First-principles data

GaInS₃ (P6₁), (0001)-plane biaxial strain: +2% by DFT-HSE06 -> computed band gap 3.19 eV [measured: unstrained GaInS3 (P61): band gap = 2.73 eV (imaging spectroscopic ellipsometry)]
LiNa₃N₁₂ (C2/m) by DFT-HSE06 -> computed band gap 5.28 eV
AgPd₂W (P4/mmm), neutral Ag-site vacancy (V_Ag), simulation box of 32 atoms by DFT-HSE06 -> density of states within about 0.4 eV of the Fermi level 0.440 states/eV per atom
Mo₉Ge (P4/m) by DFT-r2SCAN -> formation energy 0.25 eV/atom
Ga₈Ag₃Sr₃ (Immm) by DFT-r2SCAN -> bulk modulus 60 GPa
BeNb₄C₂ (C2/m), (101) facet by DFT-r2SCAN -> adsorption energy of whole NH3 in r2SCAN -1.06 eV
NaAsSe2 (Pbca) by HSE06+D3 -> computed band gap 1.62 eV [measured: NaAsSe2 (gamma, monoclinic Pc): band gap = 1.87 eV (powder, 300 K, diffuse reflectance)]
Hf3Cu2Al3 (Cmcm) by DFT-r2SCAN -> mean Bader basin volume (Hf) 16.3 Å³, mean Bader basin volume (Cu) 22.0 Å³, mean Bader basin volume (Al) 14.2 Å³
boron phosphide (BP) (R3m) by DFT-HSE06 -> computed least direct gap 3.84 eV, density 3.00 g/cm³ [measured: BP (F-43m): smallest direct gap = 4.25 eV (film, photo- and electroreflectance); BP (zincblende, F-43m): density = 2.9693 g/cm³]
kesterite copper zinc germanium sulfide (I4̄) by DFT-r2SCAN -> cohesive energy 3.69 eV per atom
ZnIn2Te2S2 (P1) by r2SCAN and r2SCAN+rVV10 -> refractive indices for light polarised (at θ = 84° from z and φ = −9° from x) 2.612, refractive indices for light polarised (at θ = 50° from z and φ = −105° from x) 2.682, refractive indices for light polarised (at θ = 41° from z and φ = 88° from x) 2.798
In₃NiRh₂Mg₃ (P6̄2m) by DFT-PBEsol -> elastic constant C44 42.68 GPa, Poisson's ratio (Hill average) 0.329, longitudinal speed of sound in a polycrystal 4.512 km/s, transverse speed of sound in a polycrystal 2.276 km/s, elastic Debye temperature 294.6 K
AlPdNiF₆ (C2/c) by r2SCAN+U -> mean spins with what they induce (Ni) 2 μB, mean spins with what they induce (Pd) 1 μB
In2GaAsP2 (Imm2) by DFT-PBEsol -> lowest optical phonon at the zone centre (negative if imaginary) 65.59 cm⁻¹, mean lattice thermal conductivity at 300 K 26.12 W/(m K), mean lattice thermal conductivity at 300 K with a single isotope of each element 26.32 W/(m K)
Pd₃Co₅ (Cmmm) by DFT-r2SCAN -> formation energy 0.14 eV/atom
AlGaRh₂Fe₂Zr₂ (P4̄m2) by DFT-r2SCAN -> states at the Fermi level 0.38 per eV per atom
Pd₃Cd₂O₈ (R3̄m) by r2SCAN shifted to the HSE06 gap -> refractive index at 589 nm (across c) 2.82, refractive index at 589 nm (along c) 2.65
NpBa₂NaO₆ (Fm3̄m) by r2SCAN shifted to the HSE06 gap + SOC -> onset of direct absorption at 10 per μm 4.84 eV, direct absorption at 589 nm 0.00 per μm, efficiency of an ideal solar cell 0.5 μm thick by direct absorption 4.6 %
MnGeAs2 (I-42d) by DFT (LDA) -> spin moment of Mn 3.24 μB
P63/mmc MoTe2(0001) on I-42d CuBSe2(110) by r2SCAN+rVV10 -> work of separation 0.26 J/m², shortest distance across 3.52 Å, interface dipole 0.06 eV
Cs2VCl6 (I4/mmm) by r2SCAN+U+rVV10 -> energy above hull 0.0 meV/atom, density 3.40 g/cm³
anti-Th3P4-type Gd₄Sb₃, Zr-for-Gd substitution (Zr_Gd), 1-in-16 replacement by SevenNet-0 (machine-learned potential) -> substitution energy 0.99 eV
Ca₂Li₂Si₂O₇ (P6₁22) by r2SCAN + SOC -> r2SCAN gap with the coupling 5.52 eV
Al₂CoMn (P4/mmm) by DFT-r2SCAN -> electrons per atom (filled shells, Mn 3d) 5.9, band centre from the Fermi level (filled shells, Mn 3d) -2.67 eV, electrons per atom (filled shells, Co 3d) 8.0, band centre from the Fermi level (filled shells, Co 3d) -2.05 eV, electrons per atom (filled shells, Al 3p) 2.4, band centre from the Fermi level (filled shells, Al 3p) -4.14 eV
Mg5Pd2ZnIn2 (P4/mbm) by DFT-r2SCAN -> plasma frequency 5.60 eV, rms Fermi velocity 8.92 ×10⁵ m/s, resistivity times mean free path 15.3 ×10⁻¹⁶ Ω m², lowest plasma frequency 4.12 eV, highest plasma frequency 7.74 eV, resistivity times mean free path along best axis 8.92 ×10⁻¹⁶ Ω m²
HfPd5In4 (P4/mmm) by DFT-r2SCAN (remark: metallic, and in good metals electrons carry most of the heat) -> bulk over shear modulus 3.45, longitudinal sound speed 4.08 km/s, transverse sound speed 1.87 km/s, mean sound speed 2.11 km/s, Debye temperature 240 K, minimum lattice thermal conductivity 0.64 W/(m K)
N₂H₇VO₅P (P2₁) by r2SCAN+U+rVV10 -> shear modulus 21.7 GPa, Young's modulus 56.3 GPa, Poisson ratio 0.30, density 2.40 g/cm³, hydrostatic bulk modulus 45.6 GPa, universal anisotropy index 0.97
C₁₆H₈BrClF₃NO (P1̄) by r2SCAN+rVV10 -> energy above hull 292 meV/atom, cohesive energy 5.27 eV/atom, density 1.91 g/cm³
C20H12N2O2 (P-1) by r2SCAN+rVV10 -> electron mass (at 13° from [1−10]) 2.0 m_e, electron mass (at 17° from [110]) 3.2 m_e
Pb2NbO2(SeO3)2Cl (#4), neodymium replacing lead, Wyckoff site 2a, (x, y, z) = (0.31, 0.45, 0.52), atomic chemical potentials minimizing the defect formation energy by r2SCAN with HSE06 band edges (remark: further charges may be stable) -> formation energy with Fermi level at valence band top (charge +1) -1.65 eV
TiTl₂RbBr₆ (P1̄) by r2SCAN+U+rVV10 -> energy above hull 41 meV/atom, density 4.88 g/cm³, formation energy with spin-orbit coupling -1.296 eV/atom
Cs2PbMnBr6 (P-3m1) by r2SCAN+U+rVV10 -> hole mass (in the ab plane) 2.1 m_e, hole mass (along c) 2.9 m_e